When a 2D sheet of W2Mo3S6Se4 [Cm, #8] (2 layers) is calculated with HISS+SOC, the theoretical lowest direct bandgap is 1.825 eV. When CsGeS3 [P-1] is calculated with LDA, the theoretical lowest direct bandgap is 1.484 eV. When ScBr2I [C2/m, #12] (-2.4% biaxial strain in the (001) plane) is calculated with r2SCAN+D3(BJ), the theoretical lowest direct bandgap is 2.854 eV. We ran HSE06 on InTaO4 [Cmmm] and found that its theoretical lowest direct bandgap is 4.076 eV. We ran mTASK on CsCl-type burnt lime and found that its theoretical lowest direct bandgap is 4.956 eV. Measurements on CaO (Fm-3m) find a smallest direct gap of 7.08 eV (assigned to Γ though others put the least direct gap at X, at an unstated temperature). We ran evGW@r2SCAN on Na2RuO2Cl4 [I4/mmm, #139] and found that its theoretical lowest direct bandgap is 4.843 eV. We ran DD-RSH-CAM on Na3Ca3P2Sb [P-62m, #189] (on the lattice of Na3Sr3P2Sb) and found that its theoretical lowest direct bandgap is 1.148 eV. When LiScC [F-43m, #216] (+1% uniaxial strain along [111]) is calculated with HSE06, the theoretical lowest direct bandgap is 1.700 eV.